jalpaite (Ag₃CuS₂) was studied in BLYP (remark: it relaxed far from the starting structure), where its cell parameter a equals 10.054 Å and its unit-cell edge length c equals 11.065 Å. In the lab, Ag3CuS2 (I41/amd) shows a = 8.671, c = 11.757 Å (diffraction).

Cl(S) (site 4 of 4) in ordered W₀.₇₅Mo₀.₂₅SSe₀.₅Te₀.₅ [No. 156] (1 of 16 replaced) was studied in r2SCAN+D3(BJ), where its cell parameter a equals 3.294 Å, its unit-cell edge length c equals 25.97 Å, its mean distance between the dopant and its 3 nearest neighbours equals 2.532 Å and its volume change per atom equals 0.450 %.